Computed values

r2SCAN meta-GGA run on MgSc₂Y [Immm, #71] finished: mean Bader charge (Y) = 0.90 e, mean Bader charge (Mg) = -1.20 e
r2SCAN+rVV10 run on Pt(NH₃)₄Cl₂·4NH₃ [P2₁/c, #14] finished: mean electron effective mass = 0.55 electron masses
r2SCAN meta-GGA run on Sc₁₅GdO₂₄ [P1, #1] finished: calculated band gap = 3.76 eV
a dielectric-dependent hybrid + spin-orbit coupling run on β-AlIn0.5Ga0.5O3/β-Al0.75Ga1.25O3 on β-Al0.75Ga1.25O3(010) finished: electron barrier from the first layer into the second = 0.892 eV, calculated first layer's gap = 5.191 eV, calculated second layer's gap = 5.973 eV
r2SCAN+rVV10 run on Al₃₁.₄Ti₅Ta₁.₉O₆₁.₈ glass (remark: a learned potential made the glass; this method failed its lab check; its conductivities tend to be low) finished: Allen-Feldman thermal conductivity (100 K) = 0.502 W/(m K), Allen-Feldman thermal conductivity (150 K) = 0.808 W/(m K), Allen-Feldman thermal conductivity (200 K) = 1.05 W/(m K), Allen-Feldman thermal conductivity (250 K) = 1.23 W/(m K), Allen-Feldman thermal conductivity (400 K) = 1.53 W/(m K), Allen-Feldman thermal conductivity (500 K) = 1.63 W/(m K)
r2SCAN+rVV10 run on C2/c Ta2O5(100) on P42/mnm MoO2(101) (remark: an idealized interface; this method failed its lab check) finished: inverse interface capacitance with frozen ions = 1.8 m²/F, added equivalent oxide thickness with frozen ions = 0.6 Å
r2SCAN meta-GGA run on ScRhZrRuTe2 [P21/m] finished: volume = 19.0 Å³ per atom
r2SCAN+U run on Gd2MgCrO6 [P-1] finished: electrons per atom (filled shells, O 2p) = 5.0, band centre from the valence band top (filled shells, O 2p) = -2.71 eV
r2SCAN with HSE06 band edges run on K₃SeO₄F [I4/mcm, #140], S(O) (remark: further charges may be stable) finished: unpaired electrons (charge +2) = 0.00, unpaired electrons (charge +1) = 1, unpaired electrons (charge 0) = 0.00
r2SCAN+U run on Ca2CrTaO6 [P21/c] finished: vibrational free energy (50 K) = 66 meV/atom, vibrational free energy (100 K) = 65 meV/atom, vibrational free energy (200 K) = 57 meV/atom, vibrational free energy (298 K) = 42 meV/atom, vibrational free energy (600 K) = -42 meV/atom, vibrational free energy (1000 K) = -208 meV/atom
r2SCAN meta-GGA run on FeN [F4̄3m, #216] finished: volume = 10.9 Å³ per atom [experiment: volume = 9.99 Å³/atom (diffraction)]
WC run on SrCd2 [Imma], (110) surface, 8.5 Å film finished: density of states within about 0.2 eV of the Fermi level = 0.706 states/eV per atom
PET-MAD-S 1.6 (machine-learned potential) run on monoclinic Mo₂ZrO₈ [C2/c, #15], +1% uniaxial strain along [100] finished: volume = 13.0 Å³ per atom [experiment: unstrained Mo2ZrO8 (C2/c): volume = 13.00 Å³/atom (diffraction)]
HSE06 hybrid DFT run on Ca₆C₉H₉I₂Br₁₀ [P3̄, #147] finished: calculated band gap with spin-orbit coupling = 3.24 eV
r2SCAN meta-GGA run on In₂Zn₄Sr₃ [C2/m, #12] finished: field gradient Vzz (In) = 13.2 ×10²¹ V/m², field gradient's asymmetry (In) = 0.45, quadrupole coupling size (In) = 247 MHz, highest NQR line (In) = 40.5 MHz
r2SCAN meta-GGA run on CuPdRhTi [Pmmm, #47] finished: bulk modulus = 204 GPa